| crystal | symmetry | experiment | functional | result |
|---|---|---|---|---|
| BiClF$_{8}$ | P-1, no. 2 | - | r2SCAN+rVV10 shifted to the HSE06 gap | long-wavelength refractive index 1.64; high-frequency dielectric constant 2.68; refractive index n (λ = 589 nm) 1.66; birefringence Δn at long wavelengths 0.183; 589 nm birefringence 0.195; ν$_{d}$ 32 |
| C16H18O2 | C2/c | - | r2SCAN+rVV10 shifted to the HSE06 gap | long-wavelength refractive index 1.72; high-frequency dielectric constant 2.96; refractive index n (λ = 589 nm) 1.76; birefringence Δn at long wavelengths 0.265; 589 nm birefringence 0.296; ν$_{d}$ 25 |
| CuF$_{6}$MgNa | P312, no. 149 | - | r2SCAN shifted to the HSE06 gap | long-wavelength refractive index 1.51; high-frequency dielectric constant 2.27; refractive index n (λ = 589 nm) 1.53; birefringence Δn at long wavelengths 0.047; 589 nm birefringence 0.054; ν$_{d}$ 24 |
| beta-tin(II) selenide | - | SnSe (Pnma): refractive index 3.8 (at 589 nm), electronic permittivity 16 (single crystal, along c, 295 K, far-infrared reflectance) | r2SCAN+rVV10 shifted to the HSE06 gap | long-wavelength refractive index 4.58; high-frequency dielectric constant 21.0; refractive index n (λ = 589 nm) 5.85; birefringence Δn at long wavelengths 1.273; 589 nm birefringence 2.475; energy at which direct absorption first reaches 1 per micrometre 0.78 eV |
| KScSe$_{2}$ | R-3m, no. 166 | - | r2SCAN+rVV10 shifted to the HSE06 gap | long-wavelength refractive index 2.39; high-frequency dielectric constant 5.69; refractive index n (λ = 589 nm) 2.57; birefringence Δn at long wavelengths 0.176; 589 nm birefringence 0.264; energy at which direct absorption first reaches 1 per micrometre 3.10 eV |
| Tl2InAt3 | Immm | - | r2SCAN shifted to the HSE06 gap with spin–orbit coupling | long-wavelength refractive index 3.05; high-frequency dielectric constant 9.32; refractive index n (λ = 589 nm) 3.79; birefringence Δn at long wavelengths 0.010; 589 nm birefringence 0.212; energy at which direct absorption first reaches 1 per micrometre 1.16 eV |
| AcUZrS6 | P-31c | - | r2SCAN+rVV10 shifted to the HSE06 gap | long-wavelength refractive index 2.47; high-frequency dielectric constant 6.10; refractive index n (λ = 589 nm) 2.64; birefringence Δn at long wavelengths 0.123; 589 nm birefringence 0.161; energy at which direct absorption first reaches 1 per micrometre 3.05 eV |
| AgBiCaS$_{3}$ | P2$_{1}$/m, no. 11 | - | r2SCAN shifted to the HSE06 gap | long-wavelength refractive index 2.85; high-frequency dielectric constant 8.10; refractive index n (λ = 589 nm) 3.18; birefringence Δn at long wavelengths 0.109; 589 nm birefringence 0.177; energy at which direct absorption first reaches 1 per micrometre 2.53 eV |